- Zr2Co0.784Ni0.216 (I4/mcm, in the basal plane, 303 to 573 K): linear thermal expansion coefficient (experimental) 21.1 10⁻⁶/K